First-principles data

Within r²SCAN, Nb3Co8Pt [P3m1] is found to have an E_above_hull of 8 meV per atom, a cohesive energy of 5.39 eV atom⁻¹, a N(EF) of 0.95 per eV per atom, a bare Sommerfeld coefficient of 27.0 mJ/(mol K²), a calculated density of 10.25 g/cm^3 and a heat of formation with spin-orbit effects included of -0.152 eV atom⁻¹.
In the lab, Fe2B (I4/mcm) shows a Sommerfeld coefficient of 10.641 mJ/(mol K²) and a density of 7.43 g/cm³. Within r²SCAN, tetragonal Fe2B [I4/mcm] is found to have an E_above_hull of 0.0 meV per atom, a cohesive energy of 5.42 eV atom⁻¹, a N(EF) of 0.50 per eV per atom, a bare Sommerfeld coefficient of 3.54 mJ/(mol K²) and a calculated density of 7.41 g/cm^3.
In experiments on MoP (P-6m2), the Sommerfeld coefficient is 2.38 mJ/(mol K²) (from the heat capacity, on a single crystal). Within PBEsol+DMFT, hexagonal MoP is found to have a linear specific heat coefficient γ of 2.030 mJ/(mol K²).
Within r²SCAN, CrIr2Al8 [Immm] is found to have an E_above_hull of 32 meV per atom, a cohesive energy of 4.79 eV atom⁻¹, a N(EF) of 0.12 per eV per atom, a bare Sommerfeld coefficient of 3.1 mJ/(mol K²), a calculated density of 6.68 g/cm^3 and a heat of formation with spin-orbit effects included of -0.559 eV atom⁻¹.
CuPtCo2O4 [P2/m] was studied in PBEsol+DMFT, where its linear specific heat coefficient γ equals 10.752 mJ/(mol K²).
Within r²SCAN, V3W3B4 [Amm2] is found to have an E_above_hull of 6 meV per atom, a cohesive energy of 6.91 eV atom⁻¹, a N(EF) of 0.46 per eV per atom, a bare Sommerfeld coefficient of 10.9 mJ/(mol K²), a calculated density of 11.75 g/cm^3 and a heat of formation with spin-orbit effects included of -0.630 eV atom⁻¹.
Within r²SCAN, Sc3AlB8 [P6/mmm] is found to have a mean coefficient of linear thermal expansion at T = 300 K of 6.574 ×10⁻⁶ K⁻¹, a mode-averaged Grüneisen parameter at T = 300 K of 1.411, an isobaric heat capacity Cp at T = 300 K of 193.1 J/(mol K) and an entropy at 298.15 K of 135.0 J/(mol K).
Pu2CS [R-3m] was studied in r²SCAN, where its E_above_hull equals 0.0 meV per atom, its cohesive energy equals 5.51 eV atom⁻¹, its N(EF) equals 0.16 per eV per atom, its bare Sommerfeld coefficient equals 1.48 mJ/(mol K²), its calculated density equals 11.46 g/cm^3 and its heat of formation with spin-orbit effects included equals -1.267 eV atom⁻¹.